Formula & Symmetry & System & Method & Remark & Result & measured \\
\hline
ordered AlP$_{0.2}$Sb$_{0.8}$ & R3m, #160 & at p = 4.5 GPa & PET-OMAD-S+D3(BJ) (machine-learned potential) & - & direction-averaged lattice contribution to the thermal conductivity at 300 K 9.700 W/m-K; phonon thermal conductivity perpendicular to the c-axis at 300 K 11.29 W/m-K; lattice thermal conductivity (κ$_{xx}$ + κ$_{yy}$ + κ$_{zz}$)/3 at 300 K with one isotope per element 9.778 W/m-K & - \\
wurtzite cadmium(II) sulfide & P6$_{3}$mc, #186 & - & r2SCAN meta-GGA & - & direction-averaged lattice contribution to the thermal conductivity at 300 K 15.01 W/m-K; phonon thermal conductivity perpendicular to the c-axis at 300 K 14.95 W/m-K; lattice thermal conductivity in the c direction at 300 K 15.13 W/m-K; lattice thermal conductivity (κ$_{xx}$ + κ$_{yy}$ + κ$_{zz}$)/3 at 300 K with one isotope per element 15.80 W/m-K & thermal conductivity 16 W/(m K) (300 K), thermal conductivity 14 W/(m K) (greenockite, in the basal plane), thermal conductivity 0.2 W/(cm K), or 20 W/(m K) (wurtzite, along c) \\
indium orthotantalate & Cmmm, #65 & - & r2SCAN meta-GGA & doubtful & direction-averaged lattice contribution to the thermal conductivity at 300 K 11.11 W/m-K; lattice thermal conductivity (κ$_{xx}$ + κ$_{yy}$ + κ$_{zz}$)/3 at 300 K with one isotope per element 11.12 W/m-K & - \\
ordered SnS$_{1.75}$Se$_{0.25}$ & R3m, #160 & at p = 3 GPa & PET-OMat-S (machine-learned potential) & - & direction-averaged lattice contribution to the thermal conductivity at 300 K 6.491 W/m-K; phonon thermal conductivity perpendicular to the c-axis at 300 K 6.348 W/m-K; lattice thermal conductivity in the c direction at 300 K 6.776 W/m-K; lattice thermal conductivity (κ$_{xx}$ + κ$_{yy}$ + κ$_{zz}$)/3 at 300 K with one isotope per element 6.619 W/m-K & - \\